Computed values

| Crystal | Space group | Case | Method | Remark | Result | measured |
|---|---|---|---|---|---|---|
| ordered In0.5Al0.5P0.5As0.5 | P-4m2 | point defect Cd_Al, dopant: Cd, 12.5% | WC | - | calculated widest gap near the Fermi level 0.792 eV; calculated gap between filled and empty levels 0.000 eV | - |
| VP2O7 | C2/c | Ta substituting for V, 1 in 4 | DFT (PBEsol) | - | calculated widest gap near the Fermi level 2.438 eV; calculated gap between filled and empty levels 0.000 eV | - |
| Mg5ZnO6 | P-3m1 | point defect Hg_Zn, 1/4 substitution | HSE06 hybrid DFT | - | calculated widest gap near the Fermi level 3.934 eV; calculated gap between filled and empty levels 3.934 eV | - |
| La2Se2HF | P-6m2 | - | DFT-LDA | - | calculated widest gap near the Fermi level 1.631 eV; calculated gap between filled and empty levels 1.631 eV | - |
| Cd2P2O7 | P-1 | neutral O vacancy (site 5 of 7), 44-atom cell | HSE12s+SOC | - | calculated widest gap near the Fermi level 3.957 eV; calculated gap between filled and empty levels 3.957 eV | - |
| Sc2In3Ga3N8 | P3m1 | neutral In vacancy (site 1 of 3), 48-atom cell | RS-DDH | - | calculated widest gap near the Fermi level 0.626 eV; calculated gap between filled and empty levels 0.626 eV; net spin moment of the cell 3 μB; largest spin moment on one atom 0.663 μB | - |
| Ge6S3Se2Te | Cm | neutral point defect Se_Ge (next to 4 S, 1 Se and 1 Te), supercell size: 36 atoms | HSE06 hybrid DFT | - | calculated widest gap near the Fermi level 0.501 eV; calculated gap between filled and empty levels 0.000 eV | - |
| LuVO4 | C2/c | Rh substituting for V, 1 in 4 | B3PW91 | - | calculated widest gap near the Fermi level 2.194 eV; calculated gap between filled and empty levels 2.194 eV | undoped LuVO4 (I41/amd): band gap 3.87 eV (luminescence excitation spectra) |
| monoclinic LaVO4 | - | - | HISS | - | calculated widest gap near the Fermi level 6.104 eV; calculated gap between filled and empty levels 6.104 eV | optical gap 3.4 eV (roughly, from a Tauc plot that assumes an indirect gap, at room temperature, by diffuse reflectance, on a polycrystal) |
| post-perovskite MgGeO3 | Cmcm | - | LDA+U | - | calculated widest gap near the Fermi level 2.982 eV; calculated gap between filled and empty levels 2.982 eV | MgGeO3 (Pbca): optical gap 5.68 eV (polycrystal, 295 K, diffuse reflectance) |
| PtSi4P4 | P1 | - | r²SCANh | - | calculated widest gap near the Fermi level 0.510 eV; calculated gap between filled and empty levels 0.510 eV | - |
| ordered In2S1.5Se1.5 | Pm | - | HSE06+D3(BJ) | - | calculated widest gap near the Fermi level 1.352 eV; calculated gap between filled and empty levels 1.352 eV | - |
| BiO2 | Pnna | - | RS-DDH | - | calculated widest gap near the Fermi level 2.348 eV; calculated gap between filled and empty levels 2.348 eV | BiO2 (monoclinic, C2/c): optical gap 2.0 eV (powder, UV-Vis diffuse reflectance) |
| ordered Cd0.75Zn0.25Te | Pm | - | PBE0 | - | calculated widest gap near the Fermi level 2.206 eV; calculated gap between filled and empty levels 2.206 eV | - |
| Ga8Te4SeS3 | Pm | neutral Ga vacancy (site 7 of 8), 32-atom cell | HSE06+D3(BJ) | doubtful | calculated widest gap near the Fermi level 0.901 eV | - |
| Li2CrO2F | P-3m1 | neutral point defect v_F, supercell size: 24 atoms | r2SCAN meta-GGA | not the ground state; doubtful: the cell isn't fully relaxed | calculated widest gap near the Fermi level 1.612 eV; calculated gap between filled and empty levels 0.141 eV | - |
| stibnite Sb2S3 | Pnma | Au substituting for Sb (5-fold site), 1 in 16 | DD-r²SCANH | - | calculated widest gap near the Fermi level 0.901 eV; calculated gap between filled and empty levels 0.901 eV | undoped Sb2S3 (antimonite, Pnma): band gap 1.7 eV |
| RbGaH2 | Pnma | point defect Ge_Ga, 1/16 substitution | DFT-LDA | - | calculated widest gap near the Fermi level 0.904 eV; calculated gap between filled and empty levels 0.000 eV | - |
| FeSi2 | Cmce | Sn substituting for Si (site 1 of 2), 1 in 16 | BEEF-vdW | - | calculated widest gap near the Fermi level 0.492 eV; calculated gap between filled and empty levels 0.492 eV | undoped FeSi2 (Cmce): band gap 0.88 eV (thermal gap extrapolated to 0 K, intrinsic range, resistivity vs temperature) |
| CdZn5O6 | C2/m | neutral point defect v_O (next to 6 Zn), supercell size: 24 atoms | DFT-LDA | - | calculated widest gap near the Fermi level 0.445 eV; calculated gap between filled and empty levels 0.445 eV | - |
| Sr2CaMoN4 | Pmn21 | - | DD-PBE0 | - | calculated widest gap near the Fermi level 3.538 eV; calculated gap between filled and empty levels 3.538 eV | - |
| Ba2LaFeO6 | Fm-3m | - | DFT (PBEsol) | not the ground state | calculated widest gap near the Fermi level 0.516 eV; calculated gap between filled and empty levels 0.516 eV | - |
| Rb2ThPbS4 | P2/m | neutral point defect v_Th, supercell size: 32 atoms | HSE06 hybrid DFT | - | calculated widest gap near the Fermi level 1.831 eV; calculated gap between filled and empty levels 1.566 eV | - |
| Hf3PtS8 | C2/m | point defect As_S (site 3 of 4), 1/24 substitution | HSE06+D3(BJ) | doubtful | calculated widest gap near the Fermi level 0.806 eV | - |